Simulation summary

SCAN predicts that Na [Im-3m] has a volume of 37.0 Å3/atom. Measurements on Na (Im-3m) find a volume of 39.49 Å³/atom (293 K, diffraction).

DFT (r2SCAN) gives Zr3Ga [I4/mmm] a volume of 20.8 Å3/atom.

DFT (r2SCAN) gives Ta₅Nb₆Pd [Immm] a volume of 17.7 Å3/atom.

r2SCAN+rVV10 gives SrCd₂Cl₆ [P-31m] a volume of 27.0 Å3/atom.

DFT (r2SCAN) predicts that Pd2Pt [I4/mmm] has a volume of 15.1 Å3/atom.

DFT (r2SCAN) predicts that PbCl₂ [P2₁/m] has a volume of 29.8 Å3/atom. Experiment gives PbCl2 (Pnma) a volume of 25.91 Å³/atom (diffraction).

EAM (force field) predicts that TaPd₂Ni [P4/mmm] (biaxially strained by -2.4% in the (001) plane) (remark: doubtful: it relaxed to a cell whose proportions differ from the given one's by over 8%) has a volume of 14.4 Å3/atom.

DFT (r2SCAN) predicts that La₅RhIr₂ [Cmcm] has a volume of 33.6 Å3/atom.

optB88-vdW gives Ca₂LuS₃ [P-3m1] a volume of 21.6 Å3/atom.

DFT (LDA) predicts that Sr2CaPBi [P4/mmm] (at 6 GPa) has a volume of 29.6 Å3/atom.

DFT-PBEsol gives ZnGaAlS₂O₂ [C2] a volume of 16.2 Å3/atom.

DFT (r2SCAN) predicts that FeIn₂Te₄ [Pmn2₁] has a volume of 34.6 Å3/atom.

r2SCAN+rVV10 gives CuFeSi₂N₄ [Pc] a volume of 10.1 Å3/atom.

DFT (r2SCAN) gives NbO [Pm-3m] a volume of 12.5 Å3/atom. When it is measured, the volume is 12.44 Å³/atom (diffraction).

hybrid DFT (HSE06) gives Cs2CeCl6 [P-3m1] a volume of 34.4 Å3/atom. In the lab, it shows a volume of 32.48 Å³/atom (diffraction).

rVV10 gives CTe₂ [P4₂/mnm] a volume of 34.7 Å3/atom.

DFT (r2SCAN) gives Ba3Ag4Ga4 [Immm] a volume of 26.8 Å3/atom.

HSE06+D3 predicts that Fe₂MnSi [Fm-3m] has a volume of 12.2 Å3/atom. Experiment gives it a volume of 10.92 Å³/atom (diffraction).

SevenNet-l3i5 (machine-learned potential) predicts that Zr2Mo2CrC5 [R3m] (+1% uniaxial strain along [0001]) has a volume of 11.1 Å3/atom.

SevenNet-l3i5 (machine-learned potential) predicts that Y₃HfO [Pm-3m] has a volume of 21.9 Å3/atom.

DFT-PBEsol predicts that V₄ZnAlC₂ [P-6m2] (+2% [1-100] uniaxial strain) has a volume of 11.8 Å3/atom.

DFT (r2SCAN) predicts that Ta₃Mo₃Al₂C₄ [P-3m1] has a volume of 12.8 Å3/atom.

rVV10 predicts that Hf₄Au₄BiSb₃ [Fmm2] has a volume of 24.6 Å3/atom.

DFT-PBEsol gives CeCuHf₂N₄ [Cmcm] a volume of 12.0 Å3/atom.